Calculated properties

[PET-OMAD-S (machine-learned potential)] Nb3Ta4 (R-3m): wavenumber of the lowest-lying optical phonon at the Brillouin zone centre (negative if imaginary) = 65.94 1/cm
[DFT (PBEsol)] NbNa2O3F (I4mm): wavenumber of the lowest-lying optical phonon at the Brillouin zone centre (negative if imaginary) = -31.25 1/cm, ⟨ε∞⟩ = 3.727, n∞ (orientational average) = 1.930, birefringence (ne − no) = -0.375
[HSE06 hybrid DFT] CdTaNi2 (P4/mmm): wavenumber of the lowest-lying optical phonon at the Brillouin zone centre (negative if imaginary) = 87.01 1/cm
[vdW-DF2] Ta2CSn (R-3m): wavenumber of the lowest-lying optical phonon at the Brillouin zone centre (negative if imaginary) = 54.55 1/cm
[r2SCAN meta-GGA] VCu3S2Te2 (Cmm2): wavenumber of the lowest-lying optical phonon at the Brillouin zone centre (negative if imaginary) = 71.26 1/cm
[DFT (PBEsol)] ordered Cd0.5Hg0.25Zn0.25Se (P3m1): wavenumber of the lowest-lying optical phonon at the Brillouin zone centre (negative if imaginary) = 22.02 1/cm, mean phonon thermal conductivity κph at a temperature of 300 K = 1.802 W/m-K, in-plane (⊥ c) lattice thermal conductivity at 300 K = 2.092 W/m-K, c-axis κ_lat at 300 K = 1.221 W/m-K, mean phonon thermal conductivity κph at 300 K, excluding phonon-isotope scattering = 1.820 W/m-K
[HSE06 hybrid DFT] Zn2Au2Pd (R-3m), at p = 1.5 GPa: wavenumber of the lowest-lying optical phonon at the Brillouin zone centre (negative if imaginary) = 95.28 1/cm
[DFT-LDA] InCdLi2 (F-43m): wavenumber of the lowest-lying optical phonon at the Brillouin zone centre (negative if imaginary) = 131.1 1/cm
[r2SCAN meta-GGA] C15 V2Ta, uniaxially strained by -2% along [110]: wavenumber of the lowest-lying optical phonon at the Brillouin zone centre (negative if imaginary) = 149.2 1/cm
[EAM (force field)] W6Ta (R-3m): wavenumber of the lowest-lying optical phonon at the Brillouin zone centre (negative if imaginary) = 126.2 1/cm
[DFT (PBEsol)] ordered Sc0.6Al0.4N (R-3m), +3% (0001) biaxial strain: wavenumber of the lowest-lying optical phonon at the Brillouin zone centre (negative if imaginary) = 114.7 1/cm
[DFT (PBEsol)] Zn2HgSe3 (C2): wavenumber of the lowest-lying optical phonon at the Brillouin zone centre (negative if imaginary) = 39.53 1/cm
[SOGGA] Al2ZnW (I-4m2), +1% (001) biaxial strain: wavenumber of the lowest-lying optical phonon at the Brillouin zone centre (negative if imaginary) = 142.0 1/cm
[SevenNet-0 (machine-learned potential)] LiAuP2 (C2/m): wavenumber of the lowest-lying optical phonon at the Brillouin zone centre (negative if imaginary) = 80.28 1/cm
[DFT (PBEsol)] aluminum monophosphide (AlP) (P42/mnm), biaxially strained by +3% in the (100) plane, cell otherwise fixed: wavenumber of the lowest-lying optical phonon at the Brillouin zone centre (negative if imaginary) = 63.67 1/cm, ⟨ε∞⟩ = 8.195, n∞ (orientational average) = 2.863 [lab value: unstrained AlP (F-43m): electronic permittivity 7.54; unstrained AlP (sphalerite, F-43m): refractive index 3.1 (298 K, far infrared, below TO phonon (static))]
[HSE06+D3] GaCl2I (P-1), at p = 2 GPa: wavenumber of the lowest-lying optical phonon at the Brillouin zone centre (negative if imaginary) = 41.52 1/cm